Within HSE, Mg2GaPN4 [#31] is found to have a high-frequency relative permittivity of 4.22, a refractive index of 2.05, a Δn of 0.106, a R (below Eg) of 0.119 and a clamped-ion polarisability of 10.9 Å³ per formula unit.
Within HSE, RbY(TeO3)2 [#62] is found to have a high-frequency relative permittivity of 3.18, a refractive index of 1.78, a Δn of 0.086, a R (below Eg) of 0.079 and a clamped-ion polarisability of 18.3 Å³ per formula unit.
Ca6MoO8 [#139] was studied in r²SCAN+U and HSE06, where its high-frequency relative permittivity equals 3.42, its ε_ionic equals 8.36, its refractive index equals 1.85, its Δn equals 0.016, its R (below Eg) equals 0.089 and its clamped-ion polarisability equals 22.7 Å³ per formula unit.
KBe2B3O7 [#15] was studied in HSE, where its high-frequency relative permittivity equals 2.40, its refractive index equals 1.55, its Δn equals 0.099, its R (below Eg) equals 0.047 and its clamped-ion polarisability equals 10.5 Å³ per formula unit.
TaS4 [#15] was studied in r²SCAN and r²SCAN+rVV10, where its high-frequency relative permittivity equals 7.27, its ε_ionic equals 0.45, its refractive index equals 2.70, its Δn equals 0.968, its R (below Eg) equals 0.211 and its clamped-ion polarisability equals 18.0 Å³ per formula unit.
Ba3MgW2O9 [#5] was studied in r²SCAN+U and HSE06, where its high-frequency relative permittivity equals 5.73, its ε_ionic equals 16.4, its refractive index equals 2.39, its Δn equals 0.165, its R (below Eg) equals 0.169 and its clamped-ion polarisability equals 29.6 Å³ per formula unit.
Within r²SCAN, BaSc2F8 [#5] is found to have a high-frequency relative permittivity of 2.33, an ε_ionic of 7.71, a refractive index of 1.53, a Δn of 0.026, a R (below Eg) of 0.043 and a clamped-ion polarisability of 12.0 Å³ per formula unit.
Within r²SCAN+U and HSE06, Ca3CoMnO6 [#15] (remark: has imaginary modes) is found to have a high-frequency relative permittivity of 4.30, a refractive index of 2.07, a Δn of 0.147, a R (below Eg) of 0.122, a clamped-ion polarisability of 15.9 Å³ per formula unit and a highest LO frequency of the IR-active modes of 693 1/cm.
Y3O3Se [R-3] was studied in HSE, where its high-frequency relative permittivity equals 6.23, its refractive index equals 2.50, its Δn equals 0.097, its R (below Eg) equals 0.183 and its clamped-ion polarisability equals 19.2 Å³ per formula unit.
Within HSE, Mg3Cu2Zn2P4 [P-3m1] is found to have a high-frequency relative permittivity of 11.7, a refractive index of 3.43, a Δn of 0.008, a R (below Eg) of 0.300 and a clamped-ion polarisability of 33.4 Å³ per formula unit.
NiIn2SnO6 [#146] was studied in r²SCAN+U and HSE06, where its high-frequency relative permittivity equals 4.20, its ε_ionic equals 6.89, its refractive index equals 2.05, its Δn equals 0.046, its R (below Eg) equals 0.118 and its clamped-ion polarisability equals 14.6 Å³ per formula unit.
Ca4TiSn3Si4O20 [#2] was studied in PBE0, where its high-frequency relative permittivity equals 3.22, its lowest zone-centre optical mode frequency equals 54 1/cm and its highest phonon frequency at Γ with the non-analytical term correction equals 1022 1/cm.
Within HSE, Cd3BeTe4 [#215] is found to have a high-frequency relative permittivity of 7.08, a refractive index of 2.66, a Δn of 0.000, a R (below Eg) of 0.206 and a clamped-ion polarisability of 39.9 Å³ per formula unit.
AgVP2S6 [#13] was studied in r²SCAN+rVV10 and PBEsol+U, where its high-frequency relative permittivity equals 8.27, its ε_ionic equals 5.39, its refractive index equals 2.88, its Δn equals 0.878, its R (below Eg) equals 0.234 and its clamped-ion polarisability equals 34.6 Å³ per formula unit.
Li2TeO3 [#15] was studied in HSE, where its high-frequency relative permittivity equals 3.06, its refractive index equals 1.75, its Δn equals 0.119, its R (below Eg) equals 0.074 and its clamped-ion polarisability equals 7.65 Å³ per formula unit.
cubic perovskite RbMnF3 (at the r2SCAN+rVV10 geometry) was studied in HSE (remark: on the structure from r²SCAN+rVV10), where its high-frequency relative permittivity equals 2.28. Experiment gives RbMnF3 (Pm-3m) an electronic permittivity of 2.09 (single crystal, infrared reflectivity at room temperature).